Computed values

Crystal & Space group & Case & Functional & Remark & Result & measured \\
\hline
In$_{4}$GaP$_{4}$As & Imm2, orthorhombic & - & GFN1-xTB (tight binding) & - & min. optical phonon freq. at Γ (imag. as negative) 30.89 cm-1 & - \\
Sc$_{6}$Ni$_{2}$Ge & Immm, orthorhombic & - & DFT (r2SCAN) & - & CIE L* 76; CIELAB red-green coordinate a* 0.00; CIE b* 3; CIELAB chroma 3 & - \\
Zr$_{4}$ON$_{3}$ & Pm$\bar{3}$m, cubic & element: N, hole: whole & r²SCAN, with a whole hole & - & first-inflection energy of the nitrogen K absorption edge with a full 1s core hole 397.5 eV; position of the lowest-energy peak in the nitrogen K-edge X-ray absorption spectrum calculated with a full 1s core hole 399.96 eV; absorption cross-section at the first N K-edge peak with a full core hole 1.390 Mb; N K-edge XANES main peak position with a full core hole 404.2 eV & - \\
Zr4TiMg5 & P4/mmm & - & SevenNet-0 (machine-learned potential) & - & min. optical phonon freq. at Γ (imag. as negative) 52.89 cm-1 & - \\
Ni3AlGe & P-1 & - & DFT (r2SCAN) & - & CIE L* 76; CIELAB red-green coordinate a* 1; CIE b* 7; CIELAB chroma 8 & - \\
Pu$_{6}$VO$_{12}$ & R$\bar{3}$, rhombohedral & - & hybrid DFT (HSE06) & - & computed energy band gap 0.36 eV & - \\
GaAlNBi & Pmn2$_{1}$, orthorhombic & - & r²SCAN+rVV10 & - & volume per atom 19.8 Å3/atom & - \\
Hf5NiSn3 & P63/mcm & - & DFT (r2SCAN) & - & wavelength at the reflectance minimum 610 nm; reflectance at the local minimum of the reflection spectrum 45 % & - \\
Mg$_{2}$GaBi & P4/mmm, tetragonal & - & DFT (r2SCAN) & - & Fermi-level DOS projected onto Ga 4s orbitals (per eV per Ga atom) 0.051; Fermi-level DOS projected onto Ga 4p orbitals (per eV per Ga atom) 0.47; Fermi-level DOS projected onto Bi 6s orbitals (per eV per Bi atom) 0.046; Fermi-level DOS projected onto Bi 6p orbitals (per eV per Bi atom) 0.19 & - \\
CaFeTi(PO$_{4}$)$_{3}$ & R3c, rhombohedral & at 300 K & r²SCAN+U & - & median group velocity v$_{g}$ of the heat carriers 3.1 km/s & - \\
ThPu$_{2}$N$_{4}$ & Cmcm, orthorhombic & - & DFT (r2SCAN) & - & magnetic moment per atom 1.14 μ_B/atom & - \\
Ba2P2S6 & P21/c & Ba vacancy, in the growth that favours it most & r²SCAN+rVV10 with HSE06 band edges & - & formation energy at the VBM for charge state 0 3.38 eV; formation energy at the VBM for charge state -2 4.31 eV & - \\
C$_{18}$H$_{10}$Cl$_{8}$CuF$_{4}$N$_{2}$S$_{2}$ & P$\bar{1}$, triclinic & - & r²SCAN+rVV10 & - & number of electrons in occupied 2p states per C atom 2.6; carbon 2p band centre (filled states only, valence band top at zero) -5.89 eV; number of electrons in occupied 3p states per S atom 3.9; sulfur 3p band centre (filled states only, valence band top at zero) -3.31 eV; number of electrons in occupied 3p states per Cl atom 5.2; chlorine 3p band centre (filled states only, valence band top at zero) -2.97 eV & - \\
perovskite BaZrS$_{3}$ & Pnma, orthorhombic & sulfur vacancy defect ($\mathrm{Vac_{S}}$), site 4c at 0.5 0.25 0.56 & DD-RSH-CAM & further charges may be stable & (2+/+) defect level above the top of the valence band 1.99 eV; (2+/+) defect level below the bottom of the conduction band 0.00 eV; (+/0) defect level above the top of the valence band 1.99 eV; (+/0) defect level below the bottom of the conduction band 0.00 eV & - \\
ZnIn$_{2}$S$_{2}$Se$_{2}$ & C2, monoclinic & - & DFT-PBEsol & - & K$_{0}$ 35 GPa & - \\
Ca$_{8}$PtN$_{4}$ & F$\bar{4}$3m, cubic & - & DFT (r2SCAN) & - & K/μ 4.65; longitudinal sound velocity 4.59 km/s; shear wave velocity 1.87 km/s; v$_{m}$ 2.12 km/s; Debye characteristic temperature 224 K; theoretical minimum κ$_{L}$ 0.58 W/m-K & - \\
Ba$_{2}$AsSe$_{3}$Br & Pnma, orthorhombic & selenium vacancy defect ($\mathrm{Vac_{Se}}$), site 8d at 0.21 0.0 0.42 & hybrid DFT (HSE06) & further charges may be stable & (2+/+) defect level above the top of the valence band 0.76 eV; (2+/+) defect level below the bottom of the conduction band 1.83 eV; (+/0) defect level above the top of the valence band 1.01 eV; (+/0) defect level below the bottom of the conduction band 1.59 eV & - \\
ZrW2B4 & Immm & - & DFT (r2SCAN) & - & average Zr Bader charge 1.66 e; average W Bader charge 0.81 e; average B Bader charge -0.82 e & - \\
NaCuHgSiSSe$_{3}$ & P1, triclinic & - & SevenNet-0 (machine-learned potential) & - & min. optical phonon freq. at Γ (imag. as negative) 29.63 cm-1 & - \\
HfZrTi2As2 & I4mm & - & DFT (r2SCAN) & - & shear modulus μ 77.6 GPa; modulus of elasticity 198 GPa; Poisson's coefficient ν 0.28; density 8.16 g/cc; incompressibility K 148 GPa; Ranganathan–Ostoja-Starzewski anisotropy index 0.62 & - \\
orthorhombic V$_{2}$O$_{5}$ & Pmmn, orthorhombic & - & DFT (r2SCAN) & - & m$_{e}$* 2.75 m0 & - \\
Cu$_{2}$ZnSnS$_{4}$ & P$\bar{4}$2c, tetragonal & - & r²SCAN+SOC & - & volume per atom 19.8 Å3/atom & Cu2ZnSnS4 (I-4): volume 20.02 Å³/atom (293 K, diffraction) \\
YAuO$_{2}$ & P6$_{3}$/mmc, hexagonal & +0.5% biaxial strain in the (0001) plane & DFT-PBEsol & - & min. optical phonon freq. at Γ (imag. as negative) 22.95 cm-1; ⟨ε$_{∞}$⟩ 5.657; n$_{∞}$ (orientational average) 2.378; refractive index difference n$_{e}$ − n$_{o}$ -0.131 & - \\
SrRhGa & P4/nmm, tetragonal & - & DFT (r2SCAN) & - & volume per atom 23.9 Å3/atom & - \\
PrErH$_{2}$Cl$_{4}$ & P$\bar{6}$m2, hexagonal & hydrogen vacancy defect ($\mathrm{Vac_{H}}$), site 1f at 2/3 1/3 0.5 & r²SCAN+rVV10 with HSE06 band edges & further charges may be stable & ZPL (h⁺ capture at q = 0) 3.42 eV; lattice relaxation energy for hole capture by the 0 charge state 0.84 eV; mean energy of the phonons coupled to hole capture by a centre of charge 0 32 meV; Huang–Rhys factor S (lower bound, hole capture, q = 0) 26.4; classical barrier ΔE$_{b}$ for non-radiative hole capture in the 0 charge state 1.99 eV; emission peak energy for radiative hole capture in charge state 0 2.58 eV & - \\
La$_{3}$ZnIn$_{2}$ & P4/mmm, tetragonal & - & DFT (r2SCAN) & - & plasma energy 3.17 eV; rms band velocity at the Fermi level 3.96 ×10⁵ m/s; ρλ 24.4 ×10⁻¹⁶ Ω m²; lowest plasma frequency ω$_{p}$ 3.12 eV; maximum plasma frequency 3.19 eV; ρ × λ (best axis) 23.2 ×10⁻¹⁶ Ω m² & - \\
Ba$_{4}$BiP$_{2}$ & I$\bar{4}$2d, tetragonal & - & r²SCAN+rVV10 & - & ρ × λ (worst axis) 51.8 ×10⁻¹⁶ Ω m²; current spin polarisation P -3 % & - \\
Li₄Tb₃DyTe₈ & R3̄m, #166 & - & r²SCAN+rVV10 & - & ΔE$_{f}$ -1.53 eV/atom & - \\
Rb$_{4}$PdP$_{2}$Se$_{8}$ & P$\bar{1}$, triclinic & - & r²SCAN+rVV10 & - & hole effective mass at 5° from the b axis 1.4 m0; hole effective mass at 7° from the normal to the ab plane 2.2 m0; hole mass 7° off the bc-plane normal 17 m0 & - \\
Zr$_{2}$AgCd & P4/mmm, tetragonal & on the lattice of Zr2AgZn & DFT-PBEsol & - & min. optical phonon freq. at Γ (imag. as negative) 112.0 cm-1 & - \\
Lu$_{5}$Mg$_{24}$ & I$\bar{4}$3m, cubic & - & DFT (r2SCAN) & - & volume per atom 23.8 Å3/atom & - \\
Ba$_{2}$AuP(11$\bar{2}$0) & R$\bar{3}$m, rhombohedral & 4.6 Å film & WC & doubtful: it includes the strain energy of another functional's geometry & surface formation energy 0.48 J/m^2 & - \\